Computed values

HSE06 gives hcp copper (+4.5% biaxial strain in the (0001) plane) a calculated electronic band gap of 0.00 eV. Measurements on unstrained Cu (Fm-3m) find a band gap of 0 eV (a metal, no gap).

PBEsol predicts that YAu5Al2 [I4/mmm] (on the lattice of YPd5Al2) has a calculated electronic band gap of 0.00 eV.

HSE06 predicts that tetragonal AlSbSiO₆ [No. 102] has a calculated electronic band gap of 4.64 eV.

HSE06 gives trigonal LaTiSbO₆ [No. 163] a calculated electronic band gap of 4.82 eV.

rVV10 gives trigonal Mo₃SnS₇Te [No. 156] (+1% uniaxial strain along [1-100]) a calculated electronic band gap of 0.00 eV.

HSE06 gives monoclinic Cs₃PaPu₂Te₆ [No. 12] a calculated electronic band gap of 0.39 eV.

HSE06 gives monoclinic BaRh₄Se₈ [No. 12] a calculated electronic band gap of 0.93 eV.

r²SCAN+rVV10 gives tetragonal SnSiO₄ [No. 141] a calculated electronic band gap of 3.23 eV.

HSE06 gives trigonal Cs₂Al(NO₃)₅ [No. 152] a calculated electronic band gap of 5.06 eV.

HSE06 gives rhombohedral K₃Sc₃US₈ [No. 166] a calculated electronic band gap of 2.39 eV.

r²SCAN+rVV10 gives monoclinic LiInGaCl₅ [No. 15] a calculated electronic band gap of 3.59 eV.

r²SCAN+D3(BJ) predicts that tetragonal Sr₂IBr₃ [No. 115] (on the lattice of Ba2IBr3) has a calculated electronic band gap of 4.01 eV.